Simulation summary

Ca3Dy3(BO3)5 (P63mc) by DFT-PBEsol => density ρ 5.39 g/cm³
zinc-blende GaAs by PET-OMAD-S (machine-learned potential) => average volume per atom 22.7 Å3/atom; vs experiment: volume = 22.59 Å³/atom (diffraction)
MnF$_{3}$ (P2$_{1}$/c) by r2SCAN+U => density ρ 3.58 g/cm³, energy above the convex hull of competing phases -80 meV atom⁻¹; vs experiment: MnF3 (triclinic, distorted rhombohedral, P-1): density = 3.66 g/cm³ (powder, X-ray diffraction)
cubic SrF$_{2}$ (Fm$\bar{3}$m) by DFT (LDA) => lowest optical phonon frequency at Γ (imaginary shown as negative) 239.3 cm-1
TaNb2 (Fd-3m), on the lattice of TaV2 by DFT-PBEsol => lowest optical phonon frequency at Γ (imaginary shown as negative) 150.4 cm-1, λ$_{ep}$ 0.322, electron mean free path at room temperature 8.750 nm
BaNbIr6Si4 (P6/mmm) by DFT-PBEsol => average volume per atom 16.1 Å3/atom
LiAlSi (F-43m), at 5 GPa by DFT (LDA) => average volume per atom 15.5 Å3/atom; vs experiment: LiAlSi (F-43m) at ambient pressure: volume = 17.38 Å³/atom (diffraction)
PtS (P42/mmc), -2% biaxial strain in the (001) plane by DFT-PBEsol => average volume per atom 17.8 Å3/atom; vs experiment: unstrained PtS (P42/mmc): volume = 18.36 Å³/atom (diffraction)
KAlSi$_{2}$O$_{6}$ (P2$_{1}$) by DFT-r2SCAN => average volume per atom 15.0 Å3/atom; vs experiment: KAlSi2O6 (I41/a): volume = 14.43 Å³/atom (diffraction)
Ga$_{4}$P$_{3}$As (Amm2), +0.75% axial strain in the [100] direction by DFT-PBEsol => lowest optical phonon frequency at Γ (imaginary shown as negative) 66.19 cm-1
MgS$_{2}$ (P$\bar{4}$2$_{1}$m) by DFT-r2SCAN => density ρ 2.37 g/cm³, energy above the convex hull of competing phases 203 meV atom⁻¹, cohesive energy of the solid 3.46 eV atom⁻¹
TlMg$_{2}$TaO$_{6}$ (R3) by DFT-r2SCAN => r2SCAN electronic dielectric constant 4.51